Calculated properties

With r²SCAN+rVV10, we obtain for CsTlGeTe5 [No. 140] an E_above_hull of 0.0 meV atom⁻¹, a cohesive energy of 2.90 eV per atom, a crystal density of 6.28 g cm⁻³ and a ΔH_f (incl. SOC) of -0.416 eV per atom.
Calculations on LaHfNO2 [No. 24] with GGA-PBEsol yield an E_f of -2.9 eV per atom.
Calculations on Mg3Ru [No. 59] with r²SCAN yield a L* (CIELAB colour) of 79, an a* of -1, a yellowness (b*) of 6 and a C* (CIELAB color) of 6.
Calculations on amorphous C80H15B5 at 1.950 g/cm³ with r²SCAN+rVV10 (remark: a learned potential made the glass; this method failed its lab check; its conductivities tend to be low) yield an Allen–Feldman thermal conductivity κ_AF at T = 600 K of 2.07 W m-1 K-1.
Experimentally, Al2Te3 (hexagonal, P63mc) has a band gap of 2.3 eV. Experimentally, Al2Te3 (phase not stated) has a band gap of 2.5 eV. With HSE06, we obtain for beta-aluminium telluride [No. 14] a theoretical lowest direct bandgap of 2.54 eV, a theoretical band gap with SOC of 2.29 eV and a theoretical minimum direct band gap with spin-orbit coupling of 2.39 eV.
With r²SCAN, we obtain for Cu2SiSeS2 [No. 44] an elastic shear modulus of 36 GPa and a Young's modulus E of 94 GPa.
With r²SCAN, we obtain for Na6Au7Cd16 [Fm-3m] a N(E_F) of 0.35 per eV per atom.
Measurements on Nb3Pb (Pm-3n) find a formation enthalpy of -41.6 kJ/mol (high-temperature direct synthesis calorimetry). Calculations on A15 Nb3Pb with optB86b-vdW yield an E_f of 0.1 eV per atom.
Calculations on LiInCl4 [No. 12] with r²SCAN+rVV10 yield a m_h* along a of 1.2 m0, a hole effective mass along the b axis of 9.4 m0 and an effective mass of holes along c* of 25 m0.
With r²SCAN+U, we obtain for K4CuTeO6 [No. 2] a mean atomic volume of 15 Å³/atom.
Calculations on Ag2Au7Zn2 [No. 2] with r²SCAN yield an average volume of silver atoms by Bader partitioning of 15.7 Å3, an average volume of gold atoms by Bader partitioning of 19.3 Å3 and an average volume of zinc atoms by Bader partitioning of 12.2 Å3.
Calculations on Cs2AgNdI6 [No. 164] with r²SCAN+rVV10 yield a m_h (∥ ab) of 1.3 m0 and a hole effective mass along c of 4.0 m0.
Calculations on LiMg2OsH7 [No. 194] with r²SCAN yield a 5d orbital population per Os atom (occupied states) of 7.7, a centre of gravity of the occupied Os 5d states with respect to the top of the valence band of -1.40 eV, a 1s orbital population per H atom (occupied states) of 1.4 and a centre of gravity of the occupied H 1s states with respect to the top of the valence band of -3.18 eV.
Calculations on YCu4Zn8 [No. 139] with r²SCAN yield an imaginary part of the interband dielectric function at 0.5 eV of 136, an imaginary part of the interband dielectric function at 0.75 eV of 78, an imaginary part of the interband dielectric function at 1 eV of 43, an imaginary part of the interband dielectric function at 1.25 eV of 25, an imaginary part of the interband dielectric function at 1.5 eV of 20 and an imaginary part of the interband dielectric function at 2 eV of 14.
With r²SCAN+rVV10, we obtain for C5H5Cl2Ru [No. 15] a mean atomic volume of 12 Å³/atom.
Calculations on KLiTe [No. 129] (300 K) with r²SCAN+rVV10 yield a cubic-to-harmonic force ratio in percent at classical thermal displacements of 24, a 4ph percentage of the scattering rate of heat-carrying modes of 17 and a coherences' conductivity κ_C as a percentage of total lattice thermal conductivity of 2.